Simulation summary

Crystal & Space group & Functional & Bulk modulus B0 [GPa] & experiment \\
\hline
tetragonal Y4HfAs5 & I4/m, tetragonal & DFT-r2SCAN & 91 & - \\
tetragonal Sc5Ag4Al & P4/mmm, tetragonal & DFT-r2SCAN & 88 & - \\
L12 LiAl3 & - & LAK & 77 & - \\
trigonal KCaBe2(BO3)2F & P-31c, trigonal & DFT-r2SCAN & 110 & - \\
CaSeO3 & P21/c & r2SCAN+rVV10 & 29 & - \\
orthorhombic Pt3Co3Al2 & Pmmm, orthorhombic & DFT-PBEsol & 221 & - \\
orthorhombic NiCr2O4 & Imma, orthorhombic & r2SCAN+U & 192 & NiCr2O4 (I41/amd): bulk modulus 183 GPa (powder, 300 K, synchrotron XRD in helium-loaded diamond-anvil cell) \\
Sr4Ca8Mg & C2/m & DFT-r2SCAN & 16 & - \\
tetragonal Ti2FeRu & P4/mmm, tetragonal & DFT-r2SCAN & 183 & - \\
Na2UO4 & Pbam & r2SCAN+rVV10 & 70 & - \\
Sc4CO3 & I4/mmm & DFT-r2SCAN & 186 & - \\
monoclinic SrZnAs2O7 & P2_1/c, monoclinic & DFT-r2SCAN & 62 & - \\
orthorhombic Li3NpS4 & Fmmm, orthorhombic & DFT-PBEsol & 50 & - \\
tetragonal Sc24Ru12Cd5Zn7 & P4mm, tetragonal & r2SCAN+rVV10 & 110 & - \\
monoclinic La3FeC4 & C2/m, monoclinic & DFT-r2SCAN & 89 & - \\
cubic CrFe4Pd & F-43m, cubic & DFT-r2SCAN & 146 & - \\